Simulation summary

[DFT-r2SCAN] Ca2MgIr4Ge3 (P-4m2, no. 115): cell volume per atom = 18.1 Å³ per atom
[DFT-r2SCAN] Hf2C (Fd-3m, no. 227): cell volume per atom = 16.5 Å³ per atom
[DFT-PBEsol] LiLa2AuO2Se2 (P-4m2, no. 115): cell volume per atom = 18.6 Å³ per atom
[DFT-r2SCAN] YNb2Ru3 (P4/mmm, no. 123): cell volume per atom = 17.3 Å³ per atom
[DFT-r2SCAN] Sr3Mg3Ga2 (Pnma, no. 62): cell volume per atom = 30.3 Å³ per atom
[vdW-DF2] Ge2BiGaTe5 (Cm, no. 8): cell volume per atom = 37.2 Å³ per atom
[AM05] marcasite-type RuAs2 (Pnnm, no. 58): cell volume per atom = 16.4 Å³ per atom; vs measured: volume 16.61 Å³/atom (diffraction)
[DFT-r2SCAN] Ag3Au7Sn2 (P2/m, no. 10): cell volume per atom = 19.8 Å³ per atom
[DFT-PBEsol] sulvanite-type Cu3VTe4: cell volume per atom = 24.4 Å³ per atom
[DFT-r2SCAN] Cu3AsS4 (P-43m), +0.8% biaxial strain in the (001) plane: cell volume per atom = 18.3 Å³ per atom; vs measured: unstrained Cu3AsS4 (Pmn21): volume 18.27 Å³/atom (diffraction)
[DFT (LDA)] Ti3Bi (Pm-3n, no. 223): cell volume per atom = 17.4 Å³ per atom
[DFT-r2SCAN] AgS2O6F2 (P2_1/c, no. 14): cell volume per atom = 15.0 Å³ per atom
[DFT-r2SCAN] PdP4 (P2_1/c, no. 14): cell volume per atom = 17.0 Å³ per atom
[EAM (force field)] Fe4Pt2Au3 (Imm2, no. 44): cell volume per atom = 13.7 Å³ per atom
[DFT-r2SCAN] Sr5Al2Sn7 (C2/m, no. 12): cell volume per atom = 31.3 Å³ per atom
[r2SCAN+rVV10] Sc7Ni2Te2 (Imm2, no. 44): cell volume per atom = 21.3 Å³ per atom